Calculated properties

CuAu3Ga2Al2Te8 (space group P-4, #81)
functional: r2SCAN
average volume per atom: 29 A^3/atom

Ca2LaCo4Ga2 (space group C2/m)
functional: r2SCAN
EFG Vzz (Ca): 2.71 ×10²¹ V/m²
asymmetry parameter η of the Ca EFG tensor: 0.86
Ca quadrupolar coupling magnitude: 2.67 MHz
highest Ca NQR frequency: 0.527 MHz
EFG Vzz (La): -15.6 ×10²¹ V/m²
asymmetry parameter η of the La EFG tensor: 0.06

Mo(110) on a Lu2Si2O7(110) substrate
functional: r2SCAN+rVV10
remark: this method failed a lab check: work of separation
ideal work of separation (W_sep): 1.24 J m⁻²

Al4SiC4 (space group Pnma)
functional: HSE06
computed E_gap: 2.0 eV
expt.: Al4SiC4 (hexagonal wurtzite-type Al4SiC4, P63mc): band gap = 2.5 eV (phase modulated spectroscopic ellipsometry)

PdIn2 (space group I4/mcm, #140)
functional: HSE06
frequency of the lowest Γ-point optical mode (negative values denote imaginary frequencies): 77.62 cm^-1

LaYMgZn (space group F-43m)
functional: r2SCAN
average volume per atom: 27 A^3/atom

CsInSe2 (space group C2/c, #15)
functional: r2SCAN+rVV10
electron effective mass: 0.26 m₀

Bi4Ti3O12 (space group I4/mmm), holes
functional: HSE06 + SOC
maximum S²σ/τ at 300 K: 3.6 ×10¹⁰ W/(m K² s)
maximum S²σ/τ at 600 K: 7.2 ×10¹⁰ W/(m K² s)
maximum S²σ/τ at 900 K: 12 ×10¹⁰ W/(m K² s)

Mn2RhSn3 (space group Cmmm, #65)
functional: PBEsol
largest phonon-limited transport spin polarisation along any direction: 0.00 %
magnitude of the mean spin polarization P of the phonon-limited conductivity: 0.00 %
ρph(300 K) along the most conductive axis: 28.67 μΩ cm

Hf4C2BiSe (space group P-6m2)
functional: r2SCAN
ε1 at 633 nm: -0.53
optical dielectric constant (imaginary part, 633 nm): 16

Ti5O (space group C2/m, #12)
functional: r2SCAN
ρ: 4.76 g/cm3
energy relative to competing phases: 24 meV atom⁻¹
cohesive energy (E_coh): 5.38 eV atom⁻¹
total density of states (TDOS) at EF: 0.60 per eV per atom

K2PdCl4 (space group P4/mmm, #123)
functional: r2SCAN+rVV10 shifted to the HSE06 gap
photon energy at which the direct absorption coefficient reaches 1 μm⁻¹: 4.58 eV
computed absorption edge offset above Eg: 1.49 eV
photon energy at which the direct absorption coefficient reaches 10 μm⁻¹: 4.71 eV
α_dir(589 nm): 0.00 per μm
theoretical maximum power conversion efficiency of a 0.5 μm thick solar cell from direct absorption: 0.2 %

MnGaTeO6 (space group C2/c, #15)
functional: r2SCAN+U
specific heat cv at 298 K: 0.467 J/g·K

B0.7Hf0.3O1.65 deposited on GaN
functional: r2SCAN with hybrid band edges
remark: a learned potential made the glass
valence band offset (hole barrier): 1.821 eV

alpha-Li2O (311), 18.0 Å slab
functional: HSE06
surface energy per unit area: 1.6 J m⁻²

Zn4S2SeTe (space group I-42m, #121)
functional: PBEsol
remark: without LO-TO splitting
maximum zone-center phonon frequency (no LO-TO splitting): 294 cm^-1

MgInTiCl6 (space group Cc, #9)
functional: HSE06
maximum magnitude of the atomic-sphere moment μ(Ti): 0.83 μB

La7Tl (space group Fm-3m, #225)
functional: SevenNet-0 (machine-learned potential)
remark: without LO-TO splitting
maximum zone-center phonon frequency (no LO-TO splitting): 52 cm^-1

NbSn2 (001) (space group I4/mmm, #139), 18.5 Å slab
functional: HSE06
WF: 3.8 eV

Ca2Ir12Si7 (space group P-6)
functional: r2SCAN
Ca 3d PDOS at EF (states/eV/Ca atom): 0.12
Ir 5d PDOS at EF (states/eV/Ir atom): 0.34
Si 3p PDOS at EF (states/eV/Si atom): 0.13

Pb3Sb2O8 (space group C2/m, #12), (001) in-plane biaxial strain of -1.5%
functional: r2SCAN+rVV10
electron effective mass: 0.44 m₀

Sc2NiPdSb2 (space group Pm, #6)
functional: r2SCAN
distance between the nearest nickel and antimony atoms: 2.63 angstrom
distance between the nearest scandium and nickel atoms: 2.63 angstrom
distance between the nearest scandium and palladium atoms: 2.69 angstrom
distance between the nearest palladium and antimony atoms: 2.71 angstrom

ScSe (space group P-6m2, #187)
functional: r2SCAN
ab-plane electron-phonon resistivity at 300 K: 72.66 μΩ cm
ρc (phonon-limited, 300 K): 100.6 μΩ cm
EPC constant λ: 0.899
electronic MFP λe (T = 300 K): 1.611 nm

C8H18ClLiN2O4 (space group Fdd2, #43)
functional: r2SCAN+rVV10
modulus of rigidity: 6.5 GPa
modulus of elasticity in tension: 17.1 GPa
transverse contraction ratio: 0.31
ρ: 1.33 g/cm3
modulus of hydrostatic compression: 13.7 GPa
universal elastic anisotropy index: 3.3

Mg2Pd2In (space group Fdd2)
functional: r2SCAN
average partial charge on magnesium by Bader partitioning: 1.56 e
average partial charge on palladium by Bader partitioning: -1.40 e
average partial charge on indium by Bader partitioning: -0.33 e

Ba4MgSi2N6 (space group Fddd), electrons
functional: r2SCAN + SOC
thermoelectric power at 600 K and a carrier density of 1e+18 cm⁻³: -628 μV/K
thermoelectric power at 600 K and a carrier density of 1e+19 cm⁻³: -430 μV/K
thermoelectric power at 600 K and a carrier density of 1e+20 cm⁻³: -236 μV/K
thermoelectric power at 600 K and a carrier density of 1e+21 cm⁻³: -74 μV/K

Na2YAcSe4 (space group P2/m)
functional: r2SCAN+rVV10 shifted to the HSE06 gap
photon energy at which the direct absorption coefficient reaches 1 μm⁻¹: 3.34 eV
computed absorption edge offset above Eg: 0.50 eV
photon energy at which the direct absorption coefficient reaches 10 μm⁻¹: 3.55 eV
α_dir(589 nm): 0.00 per μm
theoretical maximum power conversion efficiency of a 0.5 μm thick solar cell from direct absorption: 1.9 %

HfNbSi2CGe3 (space group Cm, #8)
functional: PBEsol
frequency of the lowest Γ-point optical mode (negative values denote imaginary frequencies): 64.90 cm^-1

Li3MnNp3Se8 (space group R-3m, #166)
functional: r2SCAN
magnetization M: 1.0 μB/atom

Sb2(SO4)3 (space group P21/c, #14), point defect O_i
functional: r2SCAN with HSE06 band edges
free-to-bound emission linewidth at 300 K (electron capture in charge state -1): 0.88 eV

Ca2PbBr6 (space group P-31m, #162)
functional: HSE06+D3
ρ: 4.071 g/cm3
mean NN distance: 2.928 angstrom
lattice constant a: 7.505 angstrom
lattice parameter c: 6.412 angstrom
average of the 3 shortest interatomic distances from the Br site: 2.954 angstrom

Rh6Zn5B (space group Immm, #71)
functional: r2SCAN
Rh 4d PDOS at EF (states/eV/Rh atom): 0.66
Zn 3d PDOS at EF (states/eV/Zn atom): 0.021
B 2p PDOS at EF (states/eV/B atom): 0.20